| compound | space group | system | functional | result | measured |
|---|---|---|---|---|---|
| Al3Mg | I4/mmm, no. 139 | at the lattice parameters of VAl3 | PBEsol | lowest zone-centre optic mode frequency (negative when imaginary) 233.4 cm-1 | - |
| magnesium orthosilicate (Mg2SiO4) | Fddd, no. 70 | - | r2SCAN | lowest zone-centre optic mode frequency (negative when imaginary) 68.87 cm-1 | - |
| strontium orthogermanate (Sr2GeO4) | I4/mmm, no. 139 | - | r2SCAN+D3(BJ)-ATM | lowest zone-centre optic mode frequency (negative when imaginary) 133.3 cm-1; mean clamped-ion dielectric constant 3.739; n_avg (long-wavelength limit, mean over directions) 1.934; birefringence Δn (ne − no) -0.002 | - |
| PtCuSb | F-43m, no. 216 | - | PBEsol | lowest zone-centre optic mode frequency (negative when imaginary) 137.7 cm-1 | - |
| Rb4Br2IClF4 | Amm2, no. 38 | - | SevenNet-l3i5 (machine-learned potential) | lowest zone-centre optic mode frequency (negative when imaginary) 38.65 cm-1 | - |
| D022 niobium trialuminide | - | -1% uniaxial strain parallel to [100] | HSE06 | lowest zone-centre optic mode frequency (negative when imaginary) 178.7 cm-1 | - |
| InRhPtMg | F-43m, no. 216 | - | HSE06 | lowest zone-centre optic mode frequency (negative when imaginary) 124.4 cm-1 | - |
| ordered Ba0.5Ca0.5CuP | P-3m1, no. 164 | - | PBEsol | lowest zone-centre optic mode frequency (negative when imaginary) 92.73 cm-1 | - |
| ruthenium tetraphosphide (RuP4) | C222_1, no. 20 | - | LDA+U | lowest zone-centre optic mode frequency (negative when imaginary) 148.4 cm-1 | - |
| AlPt4Sc2Si | Amm2, no. 38 | - | PET-OMat-S (machine-learned potential) | lowest zone-centre optic mode frequency (negative when imaginary) 66.87 cm-1 | - |
| CoLaP | I4_1md, no. 109 | -1.6% equibiaxial strain in (001) | HSE06 | lowest zone-centre optic mode frequency (negative when imaginary) 87.63 cm-1 | - |
| distrontium cuprate (Sr2CuO3) | Immm, no. 71 | -1% uniaxial strain parallel to [001] | PET-MAD-S 1.6 (machine-learned potential) | lowest zone-centre optic mode frequency (negative when imaginary) 120.8 cm-1 | - |
| TlK2RbBr4 | P2/m, no. 10 | +3.6% equibiaxial strain in (001) | PBEsol | lowest zone-centre optic mode frequency (negative when imaginary) 28.58 cm-1; mean clamped-ion dielectric constant 3.051; n_avg (long-wavelength limit, mean over directions) 1.747 | - |
| Rh5Ni | P-6m2, no. 187 | - | PBEsol | lowest zone-centre optic mode frequency (negative when imaginary) 67.53 cm-1 | - |
| CdSnSe2 | P-4m2, no. 115 | - | vdW-DF-C09 | lowest zone-centre optic mode frequency (negative when imaginary) -44.96 cm-1 | - |
| SnCl3Br | Pmn2_1, no. 31 | at 4.5 GPa | r2SCAN+D3(BJ) | lowest zone-centre optic mode frequency (negative when imaginary) 44.94 cm-1 | - |
| SnGe7 | Pmm2 | - | r2SCAN | lowest zone-centre optic mode frequency (negative when imaginary) 61.77 cm-1; Tr(κL)/3 at 300 K 29.76 W/mK; lattice thermal conductivity (κxx + κyy + κzz)/3 at 300 K with one isotope per element 32.61 W/mK | Ge0.875Sn0.125 (alloy, Fd-3m): thermal conductivity 5.2 W/(m K) (film, 700 nm, 295 K, Raman thermometry) |
| B2CTe | I-42d, no. 122 | - | PBEsol | lowest zone-centre optic mode frequency (negative when imaginary) 172.5 cm-1 | - |
| In2Pb2O5 | P4/mmm, no. 123 | at the lattice parameters of Ba2In2O5 | PBEsol | lowest zone-centre optic mode frequency (negative when imaginary) -161.9 cm-1 | - |
| CdInScSe3 | Cmcm, no. 63 | - | PBEsol | lowest zone-centre optic mode frequency (negative when imaginary) -29.26 cm-1; mean clamped-ion dielectric constant 12.03; n_avg (long-wavelength limit, mean over directions) 3.468 | - |
| Sr3Ga2SnGe | Imm2 | - | PBEsol | lowest zone-centre optic mode frequency (negative when imaginary) 52.47 cm-1 | - |
| Cr2MnMo3V6 | Cmmm, no. 65 | -1.2% uniaxial strain parallel to [010] | PET-OMat-S (machine-learned potential) | lowest zone-centre optic mode frequency (negative when imaginary) 148.1 cm-1 | - |
| 1T-palladium diselenide | P-3m1, no. 164 | shear strain of +2.25% between the [0001] and [1-100] directions | HSE06 | lowest zone-centre optic mode frequency (negative when imaginary) 143.5 cm-1 | - |
| Mo3S4SeTe | Cm, no. 8 | - | r2SCAN+D3(BJ) | lowest zone-centre optic mode frequency (negative when imaginary) 98.40 cm-1 | - |